Zr6SiSb2 (P-62m) was studied in DFT-HSE06, where its theoretical band-gap energy equals 0.00 eV.
Within rev-vdW-DF2, Li2RuBr6 (R-3) is found to have a theoretical band-gap energy of 0.00 eV.
HgVCl3 (P-1) was studied in r2SCAN+U+rVV10, where its theoretical band-gap energy equals 0.00 eV.
Within r2SCAN0, Ca2Hf3O8 (C2/m) is found to have a theoretical band-gap energy of 7.00 eV.
Within HSEsol, TiMnRhSn (F-43m) is found to have a theoretical band-gap energy of 0.77 eV.
Within DFT-HSE06, Hg5Se4S (R3m) is found to have a theoretical band-gap energy of 0.00 eV.
LaY35Mo6O72 (P1) was studied in DFT-HSE06, where its theoretical band-gap energy equals 3.59 eV.
KLiTiF6 (P312) was studied in DFT-HSE06, where its theoretical band-gap energy equals 7.33 eV.
Ba2RuO5 (P4/mmm) was studied in DFT-HSE06, where its theoretical band-gap energy equals 1.01 eV.
La3Y5Se8 (R-3m) was studied in r2SCAN+rVV10, where its theoretical band-gap energy equals 0.00 eV.
Ga3AlP2As2 (R3m) was studied in r2SCAN+SOC, where its theoretical band-gap energy equals 1.49 eV.
Sr2HfZrO6 (Fm-3m) was studied in DFT-r2SCAN, where its theoretical band-gap energy equals 4.11 eV.
C4HClN2S2 (P21/c) was studied in HSEsol, where its theoretical band-gap energy equals 2.34 eV.
RhPtZnGa (Pmmm) was studied in DFT-HSE06, where its theoretical band-gap energy equals 0.00 eV.
In experiments on bulk YRuO3 (Pnma), the band gap is 0.07 eV (temperature dependence of resistivity). The (1 0 0) surface plane of perovskite YRuO3 (5.8 Å thick film) was studied in DFT-HSE06, where its theoretical band-gap energy equals 1.63 eV.
Within DFT-HSE06, HfTiN2 (P4/mmm) is found to have a theoretical band-gap energy of 0.00 eV.
A statistically disordered mixed crystal of ScGdO3 (Ia-3) was studied in DFT-HSE06, where its theoretical band-gap energy equals 5.50 eV.
CsGaPH (P3m1) was studied in evGW@r2SCAN, where its theoretical band-gap energy equals 2.91 eV.
Within HISS, Ca4SbBr5 (C2/m) is found to have a theoretical band-gap energy of 2.40 eV.
TlSb3F18 (P-3) was studied in DFT-HSE06, where its theoretical band-gap energy equals 4.92 eV.
In experiments on NaSb (P21/c), the band gap is 0.82 eV. NaSb (P21/c) (on the r2SCAN+rVV10 structure) was studied in G0W0 from r2SCAN, plus r2SCAN's shift by spin-orbit coupling, where its theoretical band-gap energy equals 1.11 eV.
PtCoGeSi (P4mm) (on the lattice of PtTiGeSi) was studied in rSCAN, where its theoretical band-gap energy equals 0.00 eV.
Within DFT-r2SCAN, MnGe13Si17P (Pm) is found to have a theoretical band-gap energy of 0.17 eV.
Measurements on Zn0.75Mg0.25S (alloy, P63mc) find a band gap of 3.95 eV (film, 300 K, optical transmission). Within DFT-HSE06, MgZn3S4 (P-43m) is found to have a theoretical band-gap energy of 3.63 eV.
Experiment gives ZnO2 (Pa-3) a band gap of 4.6 eV (nanostructure, optical absorption). ZnO2 (zinc dioxide) (Fm-3m) was studied in DFT (LDA), where its theoretical band-gap energy equals 0.00 eV.
NbV3O4(AsO4)4 (P4) was studied in DFT-HSE06, where its theoretical band-gap energy equals 3.45 eV.
Within DFT-r2SCAN, Na2W4O13 (sodium tetratungstate) (P-1) is found to have a theoretical band-gap energy of 3.07 eV.
Measurements on AlN (P63mc) find a band gap of 6.02 eV (wurtzite, 298 K). wurtzite AlN (P63mc) was studied in DFT-HSE06, where its theoretical band-gap energy equals 5.62 eV.
Within DFT-HSE06, HfTa2CrC4 (C2/m) is found to have a theoretical band-gap energy of 0.00 eV.
CaV2O6 (calcium metavanadate) (C2/m) ([001] axis strained uniaxially by -1%) was studied in DFT-HSE06, where its theoretical band-gap energy equals 4.50 eV.
In experiments on ZrO2 (P21/c), the band gap is 5.5 eV. baddeleyite (zirconium(IV) oxide) was studied in DFT-HSE06, where its theoretical band-gap energy equals 5.21 eV.
Within DFT-HSE06, Ga7N2P5 (I-4m2) (+0.75% uniaxial strain along [001]) is found to have a theoretical band-gap energy of 1.19 eV.